At the MS2 level, Ca2ScSbO6 (P4/mmm) (remark: doubtful: it includes the strain energy of another functional's geometry) shows a ΔEf of -2.72 eV atom⁻¹.
At the HISS level, Cu2GaAlO4 (P-6m2) shows a theoretical electronic band gap of 3.72 eV. In the lab, CuAl0.5Ga0.5O2 (alloy, R-3m) shows a band gap of 2.84 eV (optical absorption).
According to r²SCAN + spin-orbit coupling, holes in Na2PtC2 (P-3m1) (remark: The undoped crystal's own electrons and holes change the coefficient by 10 μV/K or more up to 10¹⁹ per cm³ at 300 K, up to 10²⁰ at 600 K and up to 10²⁰ at 900 K, and the second set's often at heavier doping and lower temperature too. Those values, of which some even have their sign reversed, hang on the gap, and on giving electrons and holes the same relaxation time. r2SCAN usually makes a gap too narrow. HSE06 gives these bands a gap of 0.62 eV) has a S (900 K, doping 1e+18 cm⁻³) of -40 uV/K, a S (900 K, doping 1e+19 cm⁻³) of -22 uV/K, a S (900 K, doping 1e+20 cm⁻³) of 150 uV/K and a S (900 K, doping 1e+21 cm⁻³) of 160 uV/K.
At the r²SCAN+rVV10 level, I-42d AgInSe2(101) on P42/mnm SnO2(110) shows an interfacial work of separation of 1.03 J/m², a shortest nearest-neighbour distance across the interface of 2.20 Å and an interface dipole of -0.271 eV.
At the r²SCAN+rVV10 level, SrLa5Sb6 (C2/m) (remark: metallic, and in good metals electrons carry most of the heat) shows a bulk-to-shear modulus ratio of 2.11, a longitudinal wave velocity of 3.80 km/s, a transverse wave speed cT of 2.05 km/s, an average elastic wave velocity vm of 2.29 km/s, a Debye temperature TD of 208 K and a κ_min of 0.41 W/(m K).
According to HSE06, B8 BeSe has a theoretical electronic band gap of 1.07 eV. Experiment gives BeSe (F-43m) a band gap of 4.2 eV.
At the PBEsol level, LiLuNiPb (F-43m) (+0.5% equibiaxial strain in (001)) shows a harmonic average of the effective mass of holes over crystal directions of 0.238 m_0, an E_strain of 0.407 meV/atom and a direction-averaged in-plane stress σip (positive for tension) of 0.767 GPa.
At the r²SCAN+rVV10 level, Cs2LaNpS4 (P-3m1) shows a hull distance of 2 meV/atom, an energy of cohesion of 4.93 eV atom⁻¹, a density of 5.10 g/cm³ and a formation energy per atom including spin-orbit coupling of -2.035 eV atom⁻¹.
At the r²SCAN+rVV10 level, 1T-PtS2 (P-3m1) shows a bulk-to-shear modulus ratio of 1.41, a longitudinal wave velocity of 3.55 km/s, a transverse wave speed cT of 2.14 km/s, an average elastic wave velocity vm of 2.37 km/s, a Debye temperature TD of 266 K and a κ_min of 0.62 W/(m K).
According to the study of a defect (r²SCAN, against HSE06's band edges), interstitial Sb in triclinic BiNbO4 has a ΔEf of the defect at midgap under optimal growth conditions for its formation of 1.93 eV and a ΔEf of the interstitial (EF at mid-gap, μ of the pure element) of 1.90 eV.
According to PET-OMat-S (machine-learned potential), the (010) surface plane of Zn3In (Cmcm) (12.6 Å thick layer) has a specific surface energy of 0.29 J/m².
According to r²SCAN, FeNiIr4Ga2 (P4/mmm) has an optical absorption per unit volume of a small spherical particle in water between 400 and 700 nm of 10 μm²/μm³ and an optical absorption per unit volume of a small spherical particle in water between 700 and 1350 nm of 3.5 μm²/μm³.
At the r²SCAN with HSE06 band edges level, a Ca self-interstitial in Ca2TiO4 (Pnma) (remark: further charges may be stable) shows an unpaired-spin count for q = +2 of 0.00, an unpaired-spin count for q = +1 of 1 and an unpaired-spin count for q = 0 of 2.
According to HSE06, Al2Te5 (I4/m) has a ΔEf of -0.41 eV atom⁻¹.
According to r²SCAN+rVV10 with HSE06 band edges, Mo3B2(100) deposited on hexagonal boron nitride (0001) (remark: this method failed a lab check: a barrier's change between two metals on one substrate) has an n-SBH of 2.09 eV and a p-SBH of 3.43 eV.
According to r²SCAN, ScRhPd2 (P4/mmm) has an electric field gradient Vzz at Pd of -6.36 ×10²¹ V/m², a Pd quadrupolar asymmetry parameter ηQ of 0.48, a Pd NQCC (absolute value) of 102 MHz and a Pd NQR frequency ν_NQR (highest line) of 29.2 MHz.